[MN15-L] ordered Zr0.75Ti0.25O2 (P-43m, No. 215), biaxially strained by -1.2% in the (001) plane (remark: doubtful): directionally averaged hole effective mass (harmonic mean) = 2.434 m0
[DFT-r2SCAN] Ba2CrH7 (C2/c, No. 15): magnetization M = 0.0 μ_B/atom
[RPA+ on HSE06's orbitals] hexagonal lanthana, vacancy-mediated Mg diffusion on the La sublattice, q=-4 (remark: The guest and the vacancy have formal charges of one sign, so they may repel, and be kept together only by the definition; In earlier runs, with structures that HSE06 relaxed itself, its barrier was 1.38 eV, so r2SCAN's may not suit this or the later methods; this method missed its lab check): migration barrier in the (0 0 1) plane = 1.53 eV
[DFT-r2SCAN] crystalline IrNb deposited on amorphous zirconia, interfacial oxygen 7 nm⁻² (remark: a learned potential made the glass; this method failed its lab check): Φ_m,eff = 4.465 eV
[OFR2] alpha-cristobalite aluminium phosphate: average volume per atom = 14 Å^3/atom; vs measured: AlPO4 (P3121): volume = 12.89 Å³/atom (diffraction)
[DFT-r2SCAN] La2Pd3PtIn2 (P3m1): resistivity × MFP, worst axis = 34.3 ×10⁻¹⁶ Ω m²
[DFT-r2SCAN] alpha-boron trioxide: ΔE_f = -2.5 eV per atom; vs measured: formation enthalpy = -1272.8 kJ/mol (α (hexagonal), single crystal)
[DFT-r2SCAN] ThAl2 (Fd-3m): average volume per atom = 22 Å^3/atom; vs measured: ThAl2 (P6/mmm): volume = 23.13 Å³/atom (diffraction)
[DFT-r2SCAN] NbVCr (Imma, No. 74): unscreened plasma frequency = 4.06 eV, v_F,rms = 4.53 ×10⁵ m/s, bulk resistivity × electron mean free path = 14.4 ×10⁻¹⁶ Ω m², minimum plasma frequency = 3.83 eV, largest principal value of ω_p = 4.35 eV, ρ × λ (best axis) = 12.6 ×10⁻¹⁶ Ω m²
[r²SCAN+rVV10] gallium borate (10-14) deposited on RbHgF3(100): interface separation energy = 0.916 J m-2, shortest interfacial contact distance = 1.89 Å, interfacial dipole shift = 1.46 eV
[DFT-r2SCAN] Y3Mg3RhPdCu (P-6, No. 174): V_zz at the Cu nucleus = 1.00 ×10²¹ V/m², EFG asymmetry parameter η at the Cu site = 0.00, size of the Cu NMR quadrupolar coupling C_Q = 5.32 MHz, highest NQR transition frequency for Cu = 2.66 MHz
[DFT-r2SCAN] KLi6ZrO6 (R-3m): real dielectric function ε_1(633 nm) = 1.6, imaginary part of the dielectric function at 633 nm = 0.35